lanthanum monogermanide [Cmcm, No. 63] | DFT (r2SCAN) | rigidity modulus: 36 GPa | elastic modulus (E): 90 GPa
Re₂FeCoSi₂ [Ama2, No. 40] | DFT (r2SCAN) | rigidity modulus: 182.2 GPa | elastic modulus (E): 460 GPa
CoPd3Sn4 [Pm] | DFT (r2SCAN) | rigidity modulus: 42 GPa | elastic modulus (E): 110 GPa
PdAg₁₀Sb [C2/m, No. 12] | DFT (PBEsol) | rigidity modulus: 24 GPa | elastic modulus (E): 67 GPa
L21 Pd₂ZrIn | DFT (r2SCAN) | rigidity modulus: 36 GPa | elastic modulus (E): 99 GPa
Tl₂C₆S [P3̄m1, No. 164] | r2SCAN+rVV10 | rigidity modulus: 41 GPa | elastic modulus (E): 102 GPa
KLi₂BSe₃ [P2₁/m, No. 11] | DFT (PBE) | rigidity modulus: 5 GPa | elastic modulus (E): 13 GPa
Bi₈B₂₇O₃₆F₉ [P1, No. 1] | r2SCAN+rVV10 | rigidity modulus: 26 GPa | elastic modulus (E): 64 GPa
U2ZrSe3S3 [P-62m] | DFT (r2SCAN) | rigidity modulus: 49 GPa | elastic modulus (E): 127 GPa
NiPdAs [P6̄2m, No. 189] | DFT (r2SCAN) | rigidity modulus: 26 GPa | elastic modulus (E): 75 GPa
GdMgAu2 [Fm-3m] | r2SCAN+rVV10 | rigidity modulus: 8 GPa | elastic modulus (E): 24 GPa
HfNbRu₂ [Fm3̄m, No. 225] | DFT (PBE) | rigidity modulus: 54.9 GPa | elastic modulus (E): 152 GPa
Mo3B2 [P4/mbm] | DFT (r2SCAN) | rigidity modulus: 183 GPa | elastic modulus (E): 461 GPa
CuCoO₂(OH)₂ [Pm, No. 6] | r2SCAN+rVV10 | rigidity modulus: 112 GPa | elastic modulus (E): 278 GPa
NdMnB₂O₈ [P1̄, No. 2] | r2SCAN+rVV10 | rigidity modulus: 23 GPa | elastic modulus (E): 57 GPa
TbRhIn [P6̄2m, No. 189] | DFT (PBE) | rigidity modulus: 31 GPa | elastic modulus (E): 84 GPa
δ′-LiAl3 [Pm-3m] | DFT (r2SCAN) | rigidity modulus: 50 GPa | elastic modulus (E): 121 GPa
NaCu4As2 [R-3m] | r2SCAN+rVV10 | rigidity modulus: 23.3 GPa | elastic modulus (E): 63 GPa
beta-cadmium uranate | r2SCAN+rVV10 | rigidity modulus: 45 GPa | elastic modulus (E): 121 GPa
Y₂GaGe₂ [P4/mbm, No. 127] | DFT (r2SCAN) | rigidity modulus: 26 GPa | elastic modulus (E): 70 GPa
NaAlO2 [P41212] | DFT (r2SCAN) | rigidity modulus: 42.9 GPa | elastic modulus (E): 110 GPa
NaPdPtZn₃ [P6/mmm, No. 191] | DFT (r2SCAN) | rigidity modulus: 40 GPa | elastic modulus (E): 103 GPa
triiron silicide [Pm3̄m, No. 221] | DFT (r2SCAN) | rigidity modulus: 79 GPa | elastic modulus (E): 205 GPa [observed: Fe3Si (Fm-3m): shear modulus 88 GPa (experimental value quoted from Rausch and Kayser), Young's modulus 203.07 GPa]
ZrReOs [Cmcm] | DFT (r2SCAN) | rigidity modulus: 80 GPa | elastic modulus (E): 219 GPa